{"compound": "Ga1 O1(010) surface", "space_group": "Immm, #71", "system": "4.0 Å film", "method": "hybrid DFT (HSE06)", "calculated minimum direct band gap [eV]": 3.729}
{"compound": "In5 N2 P3(010) surface", "space_group": "Cm, #8", "system": "5.8 Å film", "method": "hybrid DFT (HSE06)", "calculated minimum direct band gap [eV]": 1.546}
{"compound": "Cd2Zn3S4Se", "space_group": "I-4m2", "system": "(100) surface, 3.9 Å film", "method": "AM05", "calculated minimum direct band gap [eV]": 2.651}
{"compound": "Cu2CdSiS2Se2", "space_group": "C2", "system": "+0.75% shear strain between [100] and [010]", "method": "hybrid DFT (HSE06)", "calculated minimum direct band gap [eV]": 1.884, "hole conductivity effective mass (directional harmonic mean) [m0]": 0.446, "strain energy E_s [meV per atom]": 0.146, "shear stress τ [GPa]": 0.286}
{"compound": "Ca1 Se2 Sn1", "space_group": "R3̄m, #166", "system": "on the lattice of SrSnSe2", "method": "hybrid DFT (HSE06)", "calculated minimum direct band gap [eV]": 1.530}
{"compound": "K2 Se4 Tl1 V1", "space_group": "I4̄2m, #121", "system": "+2% uniaxial strain along [001]", "method": "hybrid DFT (HSE06)", "calculated minimum direct band gap [eV]": 2.173, "strain energy E_s [meV per atom]": 1.791, "stress along the uniaxial loading direction (positive for tension) [GPa]": 0.899}
{"compound": "F2 Ge1 O6 P2", "space_group": "P3̄, #147", "method": "DD-r2SCANH", "calculated minimum direct band gap [eV]": 10.18}
{"compound": "Al1 Ca1 H1 Si1(112̄0) surface", "space_group": "P3m1, #156", "system": "8.2 Å film", "method": "HSE12", "calculated minimum direct band gap [eV]": 1.561}
{"compound": "Cd3SSe2", "space_group": "Cmc21", "method": "DFT (r2SCAN)", "calculated minimum direct band gap [eV]": 1.272}
{"compound": "ordered ZnS₀.₂Se₀.₈", "space_group": "R3m, #160", "method": "r2SCAN-L", "calculated minimum direct band gap [eV]": 1.623, "expt.": "ZnS0.2Se0.8 (P63mc): band gap 2.84 eV (nanostructure, UV-vis absorption edge)"}
{"compound": "B1 Na1 O4 Ti1", "space_group": "I4̄, #82", "method": "DFT (r2SCAN)", "calculated minimum direct band gap [eV]": 4.657}
{"compound": "Ba2 Ge1 O4", "space_group": "I4/mmm, #139", "system": "+1% uniaxial strain along [001]", "method": "HISS", "calculated minimum direct band gap [eV]": 5.664, "strain energy E_s [meV per atom]": 0.589, "stress along the uniaxial loading direction (positive for tension) [GPa]": 1.269}